Simulation summary

| Compound | Space group | Case | observed | Theory | Remark | Result |
|---|---|---|---|---|---|---|
| AgTa2Te4 | Pm | - | - | r2SCAN+rVV10 | - | unscreened free-carrier plasma energy ħω_p 1.99 eV; minimum unscreened plasma energy over polarizations 1.47 eV; ħω of the lowest plasmon 17.84 eV; αs (opaque sample) 61 %; light transmittance τv of a 10 nm layer 43 %; width of the hyperbolic region 0.00 eV |
| SrTi4(PO4)6 | R-3 | evaluated at temperature T = 300 K | - | r2SCAN | - | lattice thermal conductivity (kL) 1.4 W/(m K); isotope-pure lattice thermal conductivity (LTC) 1.4 W/(m K); polycrystalline lattice thermal conductivity (100 nm grain size) 1.4 W/(m K); lattice contribution to the thermal diffusivity 0.68 mm²/s; CV per unit volume 2.07 MJ/(m³ K); anharmonic linewidth/frequency (heat-capacity-weighted, %) 4.2 |
| zinc oxide | - | temperature: 300 | thermal conductivity 54 W/(m K) (300 K, handbook value) | Boltzmann equation in r2SCAN | - | orientation-averaged phonon thermal conductivity at room temperature from r²SCAN Boltzmann transport calculations 47.88 W/(m K); lattice thermal conductivity along the least conductive direction at room temperature (BTE, r2SCAN) 45.32 W/(m K); κph anisotropy ratio (max/min, 300 K, r2SCAN-BTE) 1.17; ⟨Γ/ω⟩ (phonon BTE, r2SCAN, 300 K) 0.78 %; fraction of the phonon thermal conductivity carried by interband tunneling at room temperature (r2SCAN BTE) 0.20 % |
| Nb2CoAl3 | P6_3/mmc | - | - | r2SCAN with spin–orbit coupling | - | MAE density 0.38 MJ/m³; MAE 0.21 meV per magnetic atom |
| tantalum pentoxide | C2/m | - | - | r2SCAN | - | effective hole mass along a direction tilted 6° from the normal to the a–b plane 0.89 m_0; hole effective mass along b 1.9 m_0; hole effective mass at 6° from the a axis 3.0 m_0 |
| In2GaBi | P21/m | - | - | r2SCAN+rVV10 | - | abs. cross section per particle volume (small sphere in water, 400–700 nm) 5.9 μm²/μm³; abs. cross section per particle volume (small sphere in water, 700–1350 nm) 1.5 μm²/μm³ |
| GeAs2Te4 | R-3m | - | - | r2SCAN | - | calculated smallest valence-to-conduction band separation at the same k-point 0.41 eV |
| V5Ag | P2/m | - | - | rMS-RPBEl | - | D(E) averaged from about 0.4 eV below to about 0.4 eV above EF 1.004 states/eV per atom |
| PrCo2Ge2 | I4/mmm | - | - | r2SCAN | - | mean Bader basin volume V_Bader of Pr 19.6 Å3; mean Bader basin volume V_Bader of Co 13.9 Å3; mean Bader basin volume V_Bader of Ge 18.5 Å3 |
| fluorite calcium fluoride | - | (V_F + La_Ca) complex | - | HSE06 | La_Ca–v_F(+2) is lower with its parts further apart | binding energy of the complex (Fermi level at the host's own trapped hole's level, isolated defects minus complex) -0.88 eV; binding energy of the complex (Fermi energy at mid-gap, isolated defects minus complex) -0.88 eV |
| barium hexafluoroiridate(IV) | R-3 | - | - | r2SCAN | - | mean Bader effective charge QB of Ba 1.79 e; mean Bader effective charge QB of Ir 2.16 e; mean Bader effective charge QB of F -0.66 e |
| NaThSb2 | Pbcm | - | - | optB86b-vdW | - | volume 28 Å³ per atom |
| vanadium dioxide | Cmcm | biaxial ε∥ = +2.25%, (001) plane | unstrained VO2 (P21/c): density 4.65 g/cm³ (specific gravity) | r2SCAN | - | lattice parameter along the a axis 5.736 Å; b-axis length 8.468 Å; c 5.922 Å; mass density 3.830 g cm⁻³; ⟨dNN⟩ 1.772 Å; shortest V–neighbor distance in the first coordination shell 1.663 Å |
| MgZr3C | Pm-3m | - | - | PBEsol | - | D(E) averaged from about 0.2 eV below to about 0.2 eV above EF 0.550 states/eV per atom; GH 85.45 GPa; VRH Young's modulus 209.3 GPa; c11 269.8 GPa; c12 55.17 GPa; c44 73.35 GPa |
| AuGaCr4S8 | F-43m | - | - | r2SCAN | - | energy above the hull (EAH) 7 meV per atom; cohesive energy of the solid 4.05 eV/atom; mass density 4.75 g cm⁻³; formation energy with SOC -0.921 eV/atom |
| ordered PbZr0.5Ti0.5O3 | R3m | H_O, Wyck. 9b, frac. coords. 0.17 0.83 0.29 | - | r2SCAN with HSE06 band edges | - | number of unpaired electrons (q = +1) 0.00; number of unpaired electrons (q = 0) 1; number of unpaired electrons (q = -1) 0.00 |